Calculated properties

AgAuBr3Cl (C2)
functional: r²SCAN+rVV10
magnetic moment: 0.00 μ_B/atom

ScW5Pt2 (P4/mmm)
functional: DFT (PBE)
magnetic moment: 0.00 μ_B/atom

K2ZrO3 (P63/mcm)
functional: r2SCAN meta-GGA
magnetic moment: 0.00 μ_B/atom

NaAlSi (P4/nmm)
functional: r²SCAN+rVV10
magnetic moment: 0.00 μ_B/atom

KAsSe2 (Cc)
functional: DFT (PBE)
magnetic moment: 0.00 μ_B/atom

Ca2ZnP2 (Cmc21)
functional: LAK
magnetic moment: 0.00 μ_B/atom

Cr11WO18 (P3)
functional: r²SCAN+U
magnetic moment: 0.00 μ_B/atom

AgBiW2O8 (I-4)
functional: r2SCAN meta-GGA
magnetic moment: 0.00 μ_B/atom

YZr2Cu4Si4 (Immm)
functional: DFT (PBE)
magnetic moment: 0.00 μ_B/atom

Ba2SnAs2S6 (P-3)
functional: r2SCAN meta-GGA
magnetic moment: 0.00 μ_B/atom

BaNiS2 (Cmcm)
functional: r²SCAN+rVV10
magnetic moment: 0.00 μ_B/atom

Rb2HgSe2 (Ibam)
functional: r²SCAN+rVV10
magnetic moment: 0.00 μ_B/atom

Li4TiB4 (P-3m1)
functional: r2SCAN meta-GGA
magnetic moment: 0.00 μ_B/atom

stannite Cu2HgGeS4
functional: DFT (PBE)
magnetic moment: 0.00 μ_B/atom

KAu2 (Fd-3m)
functional: DFT (PBE)
magnetic moment: 0.00 μ_B/atom

La4B2N5 (C2/m)
functional: r²SCAN+rVV10
magnetic moment: 0.00 μ_B/atom

pseudobrookite Ga2TiO5
functional: DFT (PBE)
magnetic moment: 0.00 μ_B/atom

NiOsCu2Al6 (P3m1)
functional: r2SCAN meta-GGA
magnetic moment: 0.00 μ_B/atom

L10 PtHg
functional: r2SCAN meta-GGA
magnetic moment: 0.00 μ_B/atom

Er2CuO4 (I4/mmm)
functional: r2SCAN meta-GGA
remark: 4f moments left out
magnetic moment: 0.00 μ_B/atom

Mn3BN3 (P4/mmm), fixed Zn3BN3 cell
functional: r2SCAN meta-GGA
magnetic moment: 1.83 μ_B/atom

KCaIrH6 (F-43m)
functional: r2SCAN meta-GGA
magnetic moment: 0.00 μ_B/atom

LiAlO2 (P63mc)
functional: r2SCAN meta-GGA
magnetic moment: 0.00 μ_B/atom

TbNi2Pb (Fm-3m)
functional: r2SCAN meta-GGA
remark: 4f moments left out
magnetic moment: 0.00 μ_B/atom

CuAu2TaTe4 (P-42m)
functional: r²SCAN+rVV10
magnetic moment: 0.00 μ_B/atom

MnSb2O6 (P-31m)
functional: r²SCAN+U
magnetic moment: 0.00 μ_B/atom
expt.: saturation moment per atom 0.5444 μB (powder, in a saturating field, 2.4 K, pulsed-field magnetisation up to 25 T)

YSc2Si2 (P4/mbm)
functional: r2SCAN meta-GGA
magnetic moment: 0.20 μ_B/atom

RuCu2 (I4/mmm), fixed RuAl2 cell
functional: DFT (PBE)
magnetic moment: 0.48 μ_B/atom

Rb2PtCl4 (P4/mmm)
functional: r²SCAN+rVV10
magnetic moment: 0.00 μ_B/atom

TaSb2 (C2/m)
functional: DFT (PBE)
magnetic moment: 0.00 μ_B/atom

NaTl3Th2Te6 (C2/m)
functional: r²SCAN+rVV10
magnetic moment: 0.00 μ_B/atom

BaNiSi2O6 (C2/c)
functional: r²SCAN+U
magnetic moment: 0.00 μ_B/atom